Computed values

Within r2SCAN+rVV10, Ti3PbB (space group Pm-3m) is found to have a volume of 16.2 Å³/atom.
Within r2SCAN+rVV10, ZnCr2O2Cl4 (space group P21/c) (remark: the magnetic order is undecided) is found to have a magnetic moment of 0.67 μB/atom.
Li2MnCrS4 (space group Pc) was studied in PBE, where its density equals 2.53 g/cm³, its energy above competing phases equals 124 meV/atom and its cohesive energy equals 3.77 eV/atom.
Within r2SCAN, harmonic, Na2CO3 (space group Cc) is found to have a lowest optical phonon at Γ (negative if imaginary) by r2SCAN of 74 cm⁻¹, a highest phonon at Γ without the LO shift by r2SCAN of 1454 cm⁻¹, a lowest phonon among the waves that double the cell (negative if imaginary) by r2SCAN of -23 cm⁻¹, a most imaginary phonon (negative, or 0 if there is none) by r2SCAN of -23 cm⁻¹ and a top of the phonon spectrum by r2SCAN of 1564 cm⁻¹. When Na2CO3 (C2/m) is measured, the highest zone-centre phonon is 1425 cm⁻¹ (film, 80 K, infrared absorption).
Ca2RuTcO6 (space group P21/c) was studied in r2SCAN, where its density equals 5.44 g/cm³, its energy above competing phases equals 6 meV/atom, its cohesive energy equals 5.62 eV/atom and its states at Fermi level equals 0.07 per eV per atom.
Within r2SCAN+U, LiCo5O8 (space group F-43m) is found to have a formation energy of -1.35 eV/atom.
Within r2SCAN, Al substituting for Hg (next to 1 Se and 3 Te) in Hg2SeTe (space group R3m) (1 in 14) is found to have a lattice constant a of 4.506 Å, a lattice constant c of 22.06 Å, a mean distance from the doped site to its 4 nearest neighbours of 2.584 Å and a change in volume per atom of -0.776 %.
sodalite-type Li4Ga3Si3O12Cl was studied in r2SCAN+rVV10, where its calculated band gap equals 5.19 eV.
Within r2SCAN, La2MnVO6 (space group P21/c) is found to have a volume of 12.3 Å³/atom.
Mo2ReB3 (space group Cmcm) was studied in PBE, where its bulk modulus equals 322 GPa.
PbSbF9 (space group C2/c) was studied in optB86b-vdW, where its volume equals 14.4 Å³/atom.
Within PBEsol, a La atom occupying a Sc lattice site (site 2 of 2) in Sc2AlGaO6 (space group R3) (1 out of 8) is found to have a lattice constant a of 5.175 Å, a lattice constant c of 13.40 Å, a mean distance from the doped site to its 6 nearest neighbours of 2.405 Å and a change in volume per atom of 1.545 %.